r2SCAN meta-GGA gives tetragonal Ru8Ir (#139) a computed energy gap of 0.0 eV.
HSE06 hybrid DFT predicts that monoclinic CsAgCl4 (#15) has a computed energy gap of 2.1 eV.
r2SCAN meta-GGA predicts that LaAg3O4 (Pm-3n) has a computed energy gap of 0.0 eV.
DFT-LDA gives cubic strontium aluminum niobate (Sr2AlNbO6) (#225) (+1% biaxial strain in the (110) plane, other dimensions held) a computed energy gap of 3.0 eV.
v2-sregTM predicts that trigonal CoCuIn3 (#156) (+3% biaxial strain in the (11-20) plane, other dimensions held) has a computed energy gap of 0.0 eV.
HSE06 hybrid DFT gives orthorhombic Rb4TlI5 (#71) a computed energy gap of 4.1 eV.
HSE06+D3 predicts that rhombohedral TiPt2S6 (#148) has a computed energy gap of 1.8 eV.
r²SCAN+rVV10 predicts that monoclinic Cs2Hg3Br8 (#12) has a computed energy gap of 2.9 eV.
r2SCAN meta-GGA predicts that orthorhombic Ba(AsF3)(AsF6)2 (#19) has a computed energy gap of 6.0 eV.
GGA-PBEsol gives tetragonal CrAl3 (#139) (-2% uniaxial strain along [001]) (remark: not the ground state) a computed energy gap of 0.0 eV.
r2SCAN meta-GGA gives hexagonal Ti3Cr3GaGe2 (#189) a computed energy gap of 0.0 eV.
optPBE-vdW predicts that triclinic C5H16N2O10P2 (#2) (at 2 GPa) (remark: doubtful: the cell isn't fully relaxed) has a computed energy gap of 4.3 eV.
HSE06 hybrid DFT predicts that orthorhombic SrIrNi (#74) (-0.8% uniaxial strain along [100]) has a computed energy gap of 0.0 eV.
MS0 predicts that tetragonal MgV4Co5 (#123) has a computed energy gap of 0.0 eV.
r2SCAN meta-GGA gives tetragonal Ra2Cu3O4Cl2 (#139) a computed energy gap of 0.0 eV.
r²SCAN+rVV10 gives CsRb2At3 (P-3m1) a computed energy gap of 3.6 eV.
HSE06 hybrid DFT gives GaSnF5 (Immm) a computed energy gap of 4.3 eV.
HSE06 hybrid DFT gives monoclinic CrBrCl2 (#12) a computed energy gap of 3.3 eV.
HSE06 hybrid DFT predicts that hexagonal Nd3CoAlS7 (#173) (remark: 4f levels left out) has a computed energy gap of 2.0 eV.
HSE06 hybrid DFT gives rhombohedral Li2Cu3SbO8 (#148) a computed energy gap of 2.0 eV.
r2SCAN meta-GGA gives tetragonal iron digermanide (FeGe2) (#136) a computed energy gap of 0.3 eV. Measurements on FeGe2 (I4/mcm) find a band gap of 0 eV (metallic, no gap).
MS-B86bl gives HfPtNiZn (F-43m) (+1% biaxial strain in the (111) plane) a computed energy gap of 0.0 eV.
HSE06 hybrid DFT gives trigonal Rb2BaPb2UO9 (#165) a computed energy gap of 2.0 eV.
HSE12s predicts that trigonal Cr2PdTe6 (#162) has a computed energy gap of 0.0 eV.